We ran r²SCAN on Hg2SiF8 (space group C2/m, No. 12) and found that its minimum silicon–fluorine bond distance d_min is 1.69 Å and its minimum mercury–fluorine bond distance d_min is 2.27 Å.
We ran r2SCAN and r2SCAN+rVV10 on BaSrCa2Sb2O (space group I4mm) and found that its optical permittivity ε_opt is 7.68, its vibrational part of the static dielectric constant is 9.54, its index of refraction is 2.77, its optical anisotropy Δn is 0.180, its sub-bandgap reflectance is 0.221 and its electronic part of the polarisability (α_el) is 33.2 Å³ per formula unit.
We ran GGA-PBEsol on Ca2Pd2Mg (space group Immm) and found that its enthalpy of formation is -0.63 eV per atom.
We ran r2SCAN+rVV10 on a-Si38.7O29.4N31.9 (remark: a learned potential made the glass) and found that its dens. is 2.75 g/cm^3.
When SrPt2Al2 (space group P4/nmm) is calculated with r²SCAN, the Fermi-level density of states is 0.47 per eV per atom.
We ran r2SCAN+rVV10 on NaCl-type tin telluride and found that its 5s orbital population per Sn atom (occupied states) is 1.9, its occupied Sn 5s band center relative to the Fermi level is -6.79 eV, its 5p orbital population per Sn atom (occupied states) is 2.0, its 5s orbital population per Te atom (occupied states) is 1.8, its occupied Te 5s band center relative to the Fermi level is -11.93 eV and its 5p orbital population per Te atom (occupied states) is 4.3.
When B4PAsSb2 (space group Amm2, No. 38) is calculated with GGA-PBEsol (remark: doubtful), the mean high-frequency relative permittivity is 10.99, the isotropic average of the lattice thermal conductivity tensor at 300 K is 163.8 W/m-K, the average κ_L at 300 K (isotopically pure) is 196.4 W/m-K and the directionally averaged long-wavelength refractive index is 3.315.
We ran LAK on rhombohedral Bi2Te3 (space group R-3m) and found that its B_0 is 21 GPa. Experiment gives it a bulk modulus of 28.1 GPa (powder, equation-of-state fit below 3.2 GPa).
When Rh4Sn3Te (space group Pm) is calculated with r²SCAN, the ε″ (interband, 0.5 eV) is 20, the ε″ (interband, 0.75 eV) is 21, the ε″ (interband, 1 eV) is 27, the ε″ (interband, 1.25 eV) is 27, the ε″ (interband, 1.5 eV) is 22 and the ε″ (interband, 2 eV) is 22.
When CuAu2Zn6 (space group C2/m, No. 12) is calculated with r²SCAN, the ε″ (interband, 3 eV) is 8.7 and the ε″ (interband, 5 eV) is 3.9.
We ran r2SCAN+U+rVV10 on Ga2VBr2Cl6 (space group P-3, No. 147) and found that its E above hull is 41 meV/atom and its mass per unit volume is 2.71 g/cm^3.
We ran r²SCAN on ZrTe2O8 (space group P21, No. 4) (non-spin-polarized) and found that its atomic volume is 11.9 Å3/atom.
We ran r²SCAN on La3Rh7Pd2 (space group R-3m, No. 166) (remark: metallic, and in good metals electrons carry most of the heat) and found that its B/G is 3.29, its speed of longitudinal sound waves is 4.60 km s⁻¹, its speed of sound (transverse waves) is 2.14 km s⁻¹, its average sound velocity is 2.41 km s⁻¹, its Θ_D is 273 K and its κ_ph,min is 0.71 W/m-K.
When Mg2Zn3Se4Te (space group R3m, No. 160) (uniaxial [1-100] strain of -3.6%) is calculated with r²SCAN, the wavenumber of the lowest-lying optical phonon at the Brillouin zone centre (negative if imaginary) is 26.24 cm⁻¹.
We ran r2SCAN+rVV10 with HSE06 band edges on Si on Ga's site in Ag2GaAlTe4 (space group I-4) (in the growth that favours it most) (remark: further charges may be stable) and found that its formation energy (E_F = E_g/2) is 0.75 eV.
We ran rVV10 on Hf2TiSe3Te3 (space group P3m1, No. 156) and found that its enthalpy of formation is -0.97 eV per atom.